[DFT (r2SCAN)] Ga₂Hf (I4₁/amd, tetragonal): mean Bader charge on hafnium atoms = 1.25 e, mean Bader charge on gallium atoms = -0.63 e
[DFT (r2SCAN)] Mg8NiPt2 (Immm): average Bader volume of Mg = 7.0 Å3, average Bader volume of Ni = 45.8 Å3, average Bader volume of Pt = 47.5 Å3
[SOGGA] Sc4AsSb2Bi (P2/m) (remark: doubtful: it includes the strain energy of another functional's geometry): ΔHf = -0.96 eV per atom
[DFT (r2SCAN)] Fe2Ni (C2/m): Fe-3d N(EF) per eV per Fe atom = 0.43, Ni-3d N(EF) per eV per Ni atom = 0.59
[DFT (r2SCAN)] Cu₄Ni₃Y₂ (Fmmm, orthorhombic) (remark: elastically unstable): elastic constant C44 = 54.9 GPa, elastic constant C55 = -51.6 GPa, elastic constant C66 = 56.6 GPa
[r2SCAN+rVV10] AgBiS2 (P-3m1), no spin: ΔHf = -0.29 eV per atom [observed: AgBiS2 (phase not stated): formation enthalpy -118.6 kJ/mol (298 K, EMF)]
[r2SCAN+rVV10 with HSE06 band edges] film of I4̄ Ti₃Ge(110) on F4̄3m CdTe(110) (remark: this method failed a lab check: a barrier's change between two metals on one substrate): Schottky barrier height for electrons = 0.19 eV, Schottky barrier height for holes = 1.10 eV
[DFT (r2SCAN)] PtCu₂Nb (P4/mmm, tetragonal) (remark: doubtful): ħω_p,c = 4.778 eV, c-axis resistivity–mean free path product = 8.170 10⁻¹⁶ Ω m²
[DFT (r2SCAN)] Zn₅Ni₃ (I4/mmm, tetragonal): reflectance (λ = 450 nm) = 44 %, reflectance (λ = 550 nm) = 47 %, reflectance (λ = 633 nm) = 59 %, reflectance (λ = 650 nm) = 61 %
[DFT (r2SCAN)] CuNa₂F₄ (P2₁/c, monoclinic): NV (300 K) = 7.3e+20 cm⁻³, valence-band separation Ev1 − Ev2 within the VBM spin channel = 0.00 eV, energy separation between the spin-up and spin-down valence-band maxima = 0.67 eV
[r2SCAN+rVV10] AuCoTe₄ (P2/m, monoclinic): crystal density = 8.38 g/cc, cohesive energy (E_coh) = 3.26 eV per atom, total density of states (TDOS) at EF = 0.251 per eV per atom
[DFT (r2SCAN)] BiGaMg₆ (Amm2, orthorhombic): ΔHf = -0.03 eV per atom
[DFT (r2SCAN)] K₂MoO₉P₂ (C2/c, monoclinic): F_vib including zero-point energy at 50 K = 83 meV atom⁻¹, F_vib including zero-point energy at 100 K = 80 meV atom⁻¹, F_vib including zero-point energy at 200 K = 70 meV atom⁻¹, F_vib including zero-point energy at 298 K = 52 meV atom⁻¹, F_vib including zero-point energy at 600 K = -35 meV atom⁻¹, F_vib including zero-point energy at 1000 K = -203 meV atom⁻¹
[r2SCAN+rVV10] Fd-3m ZnAl2O4(100) on P21/c NdSe2(100): minimum distance across the interface d_min = 2.25 Å
[DFT (r2SCAN)] Ga₃ZnSc₄ (R3̄m, rhombohedral): G = 44.7 GPa, modulus of elasticity = 114 GPa, Poisson's coefficient ν = 0.28, crystal density = 5.09 g/cc, bulk modulus B = 84.4 GPa, A^U = 3.5
[HSE06+SOC] Nb₂Cs₅S₄Cl₉ (Immm, orthorhombic), mobile holes (h⁺): thermopower at 300 K for a doping level of 1e+18 cm⁻³ = 664 uV/K, thermopower at 300 K for a doping level of 1e+19 cm⁻³ = 465 uV/K, thermopower at 300 K for a doping level of 1e+20 cm⁻³ = 264 uV/K, thermopower at 300 K for a doping level of 1e+21 cm⁻³ = 45 uV/K
[DFT (r2SCAN)] La2CuTiS5 (Cmc21): net spin moment = 0.00 μ_B/atom
[DFT (r2SCAN)] CuPtCa₂N (P4/mmm, tetragonal): volume-normalized absorption cross section of a small nanosphere in water (400–700 nm) = 16 μm²/μm³, volume-normalized absorption cross section of a small nanosphere in water (700–1350 nm) = 2.6 μm²/μm³
[r2SCAN+rVV10] CsH₃PO₃F (P2₁/c, monoclinic): effective mass of electrons = 1.10 m₀
[hybrid DFT (HSE06)] PdCo₂CsBr₈ (R3̄, rhombohedral): computed minimum direct band gap = 1.15 eV
[DFT (r2SCAN)] Y₂Sr₂CP₂ (R3̄m, rhombohedral): volume = 27.6 A^3/atom
[r2SCAN+rVV10] amorphous AsTe (atomic ratio As:Te = 39:61) (remark: a learned potential made the glass): mass per unit volume = 5.435 g/cc, energy of formation = 0.118 eV per atom
[PBEsol+DMFT] AlCr₄Mo (F4̄3m, cubic): largest long-lived d-shell local moment in the paramagnetic state = 0.139 μB, largest instantaneous d-shell magnetic moment = 1.936 μB, quasiparticle mass enhancement 1/Z = 1.224
[r2SCAN+rVV10] ZnMgS₂ (100) (Pna2₁, orthorhombic): specific surface energy = 0.67 J m⁻²
[DD-RSH-CAM with spin-orbit coupling] Ga₂ZnGeN₄ (I4̄2m, tetragonal): computed VBM–CBM gap = 3.43 eV [observed: Ga2ZnGeN4 (alloy, P63mc): band gap 3.02 eV]
[rigid-ion Morse (force field)] SrBa₂O₃ (C2/m, monoclinic), C2/m ordered phase: volume = 19.5 A^3/atom
[DFT (r2SCAN)] Zn₅TiZr₄ (P4/mmm, tetragonal) (remark: metallic, and in good metals electrons carry most of the heat): bulk modulus divided by modulus of rigidity = 2.15, longitudinal acoustic velocity = 5.16 km/s, shear-wave speed cs = 2.77 km/s, average sound velocity = 3.09 km/s, T_Debye = 353 K, glass limit of κ_lat = 0.88 W/mK
[r2SCAN+rVV10 shifted to the HSE06 gap] PdSnS4 (P2/m): computed onset energy in excess of the band gap Eg = 0.66 eV, direct optical absorption onset E_onset at 10 μm⁻¹ = 1.91 eV, direct absorption coefficient at 589 nm = 15 per μm, photovoltaic efficiency limit of a 0.5 μm film from direct optical transitions = 16.2 %
[hybrid DFT (HSE06)] LiFrF₂ (C2/c, monoclinic): computed minimum direct band gap = 7.67 eV, computed band-gap energy (incl. SOC) = 7.36 eV, computed lowest direct energy gap with spin–orbit effects = 7.36 eV
[hybrid DFT (HSE06)] CoRb₂F₆ (Fm3̄m, cubic), uniaxial [001] strain of -3.6%: computed VBM–CBM gap = 2.52 eV
[DFT-PBEsol] Ni₂PtSi (I4/mcm, tetragonal): N(E) within ~0.4 eV of EF = 0.538 states/eV per atom, modulus of rigidity (Hill average) = 92.13 GPa, modulus of elasticity (Hill average) = 244.8 GPa, elastic constant C11 = 381.3 GPa, elastic constant C12 = 156.6 GPa, elastic constant C13 = 172.9 GPa
[DFT (r2SCAN)] Rh3PtB (C2/m): volume = 13.0 A^3/atom